β-TeI was studied in r²SCAN+rVV10, where its density equals 5.34 g/cm³, its energy above competing phases equals 42 meV/atom and its cohesive energy equals 2.03 eV/atom. In the lab, it shows a density of 5.57 g/cm³ (β, single crystal, observed density, direct density measurement).
Within HSE06, Na4 O4 Si1 (No. 2) is found to have a theoretical band gap of 5.04 eV.
Within PBE, ordered Sc0.25In0.25Al0.5N (No. 156) (-2.25% biaxial strain parallel to (11-20), zero out-of-plane strain) is found to have a mean distance to the nearest neighbour of 1.930 Å, a shortest distance from In to its first shell of neighbours of 2.075 Å and a longest distance from In to its first shell of neighbours of 2.184 Å.
Within HSE06, Rb2 Te4 Zn3 (No. 72) is found to have a formation energy of -0.83 eV per atom.
Within r²SCAN, Ca1 Cs4 F12 Ni3 (No. 166) is found to have a density of 4.84 g/cm³, an energy above competing phases of -12 meV/atom and a cohesive energy of 4.36 eV/atom.
Within WC, ordered CsTa0.5Nb0.5O3 (No. 25) (-3.6% isotropic strain within the (001) plane) (remark: doubtful) is found to have a hole mass (harmonic mean over directions) of 1.481 m_e.
Mg1 O6 V2 (No. 98) was studied in r²SCAN, where its theoretical least direct gap equals 3.47 eV.
Within PBEsol, Ca1 Ga1 H1 Sn1 (No. 156) is found to have a density of 4.863 g/cm³, a mean distance to the nearest neighbour of 2.142 Å, a lattice constant a of 4.330 Å, a lattice constant c of 4.828 Å and a mean distance from the Sn site to its 3 nearest neighbours of 2.631 Å. As measured, it has a = 4.385, c = 4.968 Å (diffraction).
Within HSE06, N4 Nb2 O1 Ti1 (No. 36) is found to have a theoretical band gap of 1.82 eV.
Within r²SCAN, the (001) surface of MgGeO3 (C2/m) (22.9 Å film) is found to have a theoretical smallest direct gap of 1.971 eV. Experiment gives bulk MgGeO3 (Pbca) an optical gap of 5.68 eV (polycrystal, 295 K, diffuse reflectance).
Cl4 K1 Mn1 (No. 14) was studied in r²SCAN+U+rVV10, where its density equals 2.47 g/cm³ and its energy above competing phases equals 63 meV/atom.
KICl2 (P4/mmm) was studied in r²SCAN, of the electrons alone, at long wavelengths, where its birefringence equals 0.765 and its refractive index equals 1.824.